Computed values

According to MACE-MPA-0 (machine-learned potential), hexagonal BaHgSi (space group P6_3/mmc) has a bulk modulus K of 43 GPa.
According to r2SCAN+rVV10, monoclinic HgSn3SbAs (space group P2_1/m) has a bulk modulus K of 54 GPa.
At the r2SCAN meta-GGA level, tetragonal CaY2Ge2 (space group P4/mbm) shows a bulk modulus K of 67 GPa.
Measurements on BiVO3 (Pm-3m) find a bulk modulus of 165 GPa (synchrotron powder XRD on decompression in a diamond anvil cell). According to r2SCAN+U, monoclinic BiVO3 (space group P2_1/c) has a bulk modulus K of 179 GPa.
At the DFT (PBEsol) level, orthorhombic ordered In0.4Al0.6As0.6P0.4 (space group Imm2) shows a bulk modulus K of 70 GPa.
According to r2SCAN meta-GGA, triclinic Ba2(Se2O5)(SeO3) (space group P-1) has a bulk modulus K of 26 GPa.
According to r2SCAN meta-GGA, orthorhombic BaLaGa4 (space group Immm) has a bulk modulus K of 55 GPa.
At the PET-OMAD-S (machine-learned potential) level, rhombohedral YIn3Cu4O8 (space group R-3m) shows a bulk modulus K of 128 GPa.
At the r2SCAN meta-GGA level, tetragonal Sr3Fe2O4Br2 (space group I4/mmm) shows a bulk modulus K of 43 GPa.
At the PET-OMAD-S (machine-learned potential) level, monoclinic CsSbO2 (space group C2/c) shows a bulk modulus K of 22 GPa.
At the r2SCAN meta-GGA level, trigonal LaMgNi2Ge2 (space group P-3m1) shows a bulk modulus K of 102 GPa.
According to r2SCAN meta-GGA, hexagonal Ti2Co3Ge (space group P6_3/mmc) has a bulk modulus K of 191 GPa.
At the r2SCAN meta-GGA level, TaPd2Pt4 (space group C2/m) shows a bulk modulus K of 252 GPa.
At the PET-OMAD-S (machine-learned potential) level, trigonal Ta2Ti2CN (space group P3m1) (remark: doubtful: the cell is unstable against strain in DFT) shows a bulk modulus K of 189 GPa.
At the DFT (PBEsol) level, orthorhombic Au3Cu (space group Pmmn) shows a bulk modulus K of 171 GPa.
Experiment gives MgCr2O4 (Cmcm) a bulk modulus of 185.4 GPa (with its pressure derivative fixed at 4, by x-ray diffraction under pressure). At the MS2 level, CaTi2O4-type MgCr2O4 shows a bulk modulus K of 203 GPa.
At the r2SCAN meta-GGA level, tetragonal Cr3CoRh4 (space group I4/mmm) shows a bulk modulus K of 194 GPa.
At the MACE-MPA-0 (machine-learned potential) level, Li7Au2 (space group P-31m) shows a bulk modulus K of 28 GPa.
According to r2SCAN meta-GGA, delafossite AgInO2 has a bulk modulus K of 127 GPa.
According to r2SCAN meta-GGA, Mg8RuGa2 (space group C2/m) has a bulk modulus K of 51 GPa.
According to r2SCAN meta-GGA, tetragonal Ce(CO3)2 (space group I-42d) has a bulk modulus K of 106 GPa.
According to r2SCAN meta-GGA, tetragonal SrCa2Ag3 (space group P4/mmm) has a bulk modulus K of 37 GPa.
At the r2SCAN meta-GGA level, trigonal K3Ni3GeTa3O17 (space group P3m1) shows a bulk modulus K of 198 GPa.
At the r2SCAN+U level, rhombohedral TlFeF6 (space group R-3) shows a bulk modulus K of 25 GPa.